Simulation summary

PET-OMAD-S (machine-learned potential) run on tetragonal Hf3C2N in I4/mmm finished: elastic constant C44 = 139.4 GPa, Poisson's ratio (Hill average) = 0.216, longitudinal speed of sound in a polycrystal = 5.933 km/s, transverse speed of sound in a polycrystal = 3.572 km/s, elastic Debye temperature = 514.4 K
r²SCAN run on Sc2S0.35Se2.65 in Fddd, random-alloy phase finished: volume = 24 Å³/atom
r2SCAN+U run on CuNiAuO4 in Imma finished: plasma frequency = 1.40 eV, rms Fermi velocity = 1.49 ×10⁵ m/s, resistivity times mean free path = 40.2 ×10⁻¹⁶ Ω m², lowest plasma frequency = 0.75 eV, highest plasma frequency = 1.80 eV, resistivity times mean free path along best axis = 24.9 ×10⁻¹⁶ Ω m²
r²SCAN run on tetragonal Sr16Rh8Ta7SbO48 in I4/m finished: electron mass in the lightest direction = 0.61 mₑ, electron mass in the heaviest direction = 0.70 mₑ, electrons' distance to the next band at their edge = 0.43 eV, electrons' least distance to the next band, among the states near their edge = 0.33 eV, distance from the electrons' edge to the other spin's = 0.00 eV, hole mass in the lightest direction = 1.64 mₑ
GGA-PBEsol run on orthorhombic MnFeGa in Pnma finished: resistivity at 300 K (a) = 41 μΩ cm, resistivity at 300 K (b) = 20 μΩ cm, resistivity at 300 K (c) = 20 μΩ cm
HSE run on tetragonal Th2NBiO (1 0 0) in I-4m2, t_film = 4.1 Å finished: surface ionization energy = 2.6 eV
r²SCAN run on Zr3TiMn8 in P1 finished: elastic constant (C44) = 66.5 GPa, elastic constant (C55) = 71.9 GPa, elastic constant (C66) = 76.4 GPa, elastic constant (C14) = -2.8 GPa, elastic constant (C15) = 1.0 GPa, elastic constant (C16) = 0.5 GPa
r²SCAN run on tetragonal LaRhP in I4_1md finished: field gradient Vzz (La) = 2.92 ×10²¹ V/m², field gradient's asymmetry (La) = 0.77, quadrupole coupling size (La) = 14.6 MHz, highest NQR line (La) = 2.92 MHz, field gradient Vzz (Rh) = 15.1 ×10²¹ V/m², field gradient's asymmetry (Rh) = 0.12
HSE06 + SOC run on junction between In0.3125Ga0.6875As0.3125Sb0.6875 and AlSb (substrate: GaSb(001)) finished: hole barrier from the first layer into the second = 0.333 eV, computed second layer's gap = 1.46 eV
HSEsol run on HfRuCoAl in F-43m finished: bulk modulus = 218 GPa
r²SCAN run on Y6MgSi2S14 in P3 (remark: without LO-TO splitting) finished: highest zone-center phonon = 567 cm-1
r2SCAN+rVV10 run on monoclinic La6Ge3TeS2 in C2/m finished: sunlight absorbed by an opaque piece = 63 %, daylight through a 10 nm film = 48 %, width of hyperbolic range = 0.00 eV, mean interband ε2 from 800 to 2500 nm = 14
r2SCAN+rVV10 run on NbAs (001) with a Ti2O3 (11-20) overlayer finished: shortest distance across = 2.14 Å
r²SCAN run on monoclinic Nb2Ni3Pt4 in C2/m finished: mean Bader basin volume (Nb) = 11.9 Å³, mean Bader basin volume (Ni) = 11.2 Å³, mean Bader basin volume (Pt) = 17.4 Å³
r²SCAN run on ScSnH in P-6m2 finished: formation energy = -0.6 eV/atom
r²SCAN run on α-Na3AlF6 (remark: without LO-TO splitting) finished: highest zone-center phonon = 627 cm-1 [experiment: highest zone-centre phonon 608 cm⁻¹ (powder, 295 K, ATR infrared)]
r²SCAN run on rhombohedral YMgPd4In2 in R-3m finished: resistivity times mean free path along worst axis = 20.4 ×10⁻¹⁶ Ω m²
HSE run on Zr2VIn3 in R-3m finished: lowest optical phonon at the zone centre (negative if imaginary) = 33.25 cm⁻¹
r²SCAN run on tetragonal TaPt8 in I4/mmm, [100] axis strained uniaxially by -1.6% finished: lowest optical phonon at the zone centre (negative if imaginary) = 91.79 cm⁻¹
r2SCAN + SOC run on orthorhombic Li2ScCl5 in Cmcm finished: valence spin splitting = 0.00 meV, valence spin splitting coefficient α = 0.00 eV Å, conduction spin splitting = 0.00 meV, conduction spin splitting coefficient α = 0.00 eV Å
r2SCAN+rVV10 run on monoclinic La6SnBi2Te3 in C2/m finished: formation energy = -1.5 eV/atom
r²SCAN run on monoclinic RhPt3Si4 in Pm finished: field gradient Vzz (Rh) = -2.25 ×10²¹ V/m²
r²SCAN run on VBO4 in I-4 finished: electrons per atom (filled shells, V 3d) = 2.9, band centre from the valence band top (filled shells, V 3d) = -3.42 eV, electrons per atom (filled shells, B 2p) = 0.9, band centre from the valence band top (filled shells, B 2p) = -5.19 eV, electrons per atom (filled shells, O 2p) = 4.8, band centre from the valence band top (filled shells, O 2p) = -2.60 eV
HSE run on rutile TiO2 in P42/mnm, Nb on Ti's site next to a vacancy of O (remark: sensitive to the host's soft mode) finished: metastable transition level above valence band (+2/+1) = 3.13 eV, metastable transition level below conduction band (+2/+1) = 0.26 eV, metastable transition level above valence band (+1/0) = 3.14 eV, metastable transition level below conduction band (+1/0) = 0.24 eV